[PET-MAD-S 1.6 (machine-learned potential)] AlBAs2 in P-4m2, no. 115, +1.5% biaxial strain in the (001) plane: softest optical mode frequency at q = 0 (negative if unstable) = 92.78 1/cm
[r2SCAN+rVV10] Ag(001) on a HfSi(210) substrate: interface separation energy = 2.13 J/m2, min(W_sep, 2γ_metal) = 2.13 J/m2, contact angle θ = 50 degrees, equilibrium interfacial distance d0 = 1.88 Å
[r2SCAN+SOC] Sb3AsS6 in Pmc21, no. 26: spin-splitting energy ΔE (VB) = 4 meV, spin-orbit-induced spin splitting in the conduction band = 8 meV, conduction-band spin-splitting coefficient α = 0.19 eV Å
[DFT-r2SCAN] potassium pentafluorotellurate in Pbcm, no. 57: volume = 17 Å³/atom; vs measured: volume = 17.48 Å³/atom (diffraction)
[DFT-r2SCAN] CeNi4Al in Cmmm, no. 65: Vzz at the Al nucleus = -2.14 ×10²¹ V/m², EFG asymmetry parameter η at the Al site = 0.91, absolute value of eQV_zz/h at the aluminum nucleus = 7.58 MHz, highest ν_NQR(Al) = 2.04 MHz
[a learned potential] melt-quenched amorphous Si0.63Al0.21Ta0.16O1.975: density = 3.048 g cm⁻³, atomic density (N) = 65.065 atoms/nm³, coordination number averaged over all cations = 4.168
[DFT-PBEsol] CuCd2GaS4 in I-4, no. 82: softest optical mode frequency at q = 0 (negative if unstable) = 60.41 1/cm
[DFT-r2SCAN] Hf3Zn2Al4 in C2/m, no. 12: density of states at the Fermi level = 0.26 per eV per atom
[r2SCAN+rVV10] BaAg2SiTe4 in I222, no. 23: Pugh ratio (K/G) = 2.47, longitudinal sound velocity = 2.88 km/s, transverse acoustic velocity = 1.48 km/s, average sound speed v_avg = 1.65 km/s, TD = 156 K, glass limit of κ_lat = 0.33 W/mK
[DFT-r2SCAN] Sr2Pd2Ga3 in C2/m, no. 12: unscreened Drude ħω_p = 3.98 eV, minimum unscreened plasma energy over polarizations = 3.24 eV, lowest plasmon energy = 11.98 eV, localised surface plasmon Q factor (−ε1/ε2) for 633 nm light = 0.27, αs (opaque sample) = 42 %, visible light transmittance of a 10 nm film = 34 %
[DFT-r2SCAN] ordered Mg2.5Zn0.5Au2 in P4/mmm, no. 123: single-crystal elastic constant C11 = 105 GPa, single-crystal elastic constant C12 = 75.3 GPa, single-crystal elastic constant C13 = 73.1 GPa, single-crystal elastic constant C33 = 104 GPa, single-crystal elastic constant C44 = 57.2 GPa, single-crystal elastic constant C66 = 58.1 GPa
[r2SCAN+rVV10] AuSnS2 in R-3m: visible light transmittance of a 10 nm film = 53 %, hyperbolic bandwidth = 0.24 eV, mean ε2 over 800–2500 nm (interband only, no Drude term) = 0.00
[DFT-r2SCAN] Na3Cd2Cl7 in I4/mmm: calculated minimum vertical band gap = 3.297 eV
[DFT-r2SCAN] Zr4Mn2Ge5 in Ibam: volume = 18 Å³/atom
[r2SCAN+rVV10] Ba6NiPt2 in C2/m, no. 12: density of states at the Fermi level = 0.46 per eV per atom
[DFT-r2SCAN] Au4AgSn3 in Pmm2, no. 25: ΔHf = -0.1 eV atom⁻¹